First-principles data

Experiment gives unstrained Ti5Al2C3 (R-3m) a = 3.064, c = 48.23 Å (powder, X-ray diffraction). We ran r2SCAN meta-GGA on Ti5Al2C3 MAX phase (+1% uniaxial strain along [11-20]) and found that its c-axis length is 48.43 angstrom, its theoretical density is 4.133 g/cc, its ⟨dNN⟩ is 2.254 angstrom, its shortest C–neighbor distance in the first coordination shell is 2.067 angstrom, its maximum distance from C to its first-shell neighbors is 2.201 angstrom and its avg. transverse strain εT is -0.179 %.
When a film of hexagonal BN(0001) on trigonal BaMg2As2(10-11) is calculated with r2SCAN+rVV10 with HSE06 band edges, the valence band offset ΔEv (positive if lower in BaMg2As2) is -3.46 eV and the conduction band offset ΔEc (positive if lower in BaMg2As2) is 0.484 eV.
We ran r2SCAN meta-GGA on KNaBaMgI6 [Cc, no. 9] and found that its shear modulus of elasticity is 4 GPa and its modulus of elasticity is 11 GPa.
When B2 RhAl [Pm-3m, no. 221] (-2% biaxial strain in the (111) plane) is calculated with SCAN, the electronic DOS in a window of about ±0.2 eV centered on the Fermi energy is 0.222 states/eV per atom, the average vF is 6.247 10⁵ m/s, the E_strained − E_unstrained is 15.29 meV atom⁻¹ and the average of the two in-plane principal stresses (tension taken as positive) is -9.537 GPa.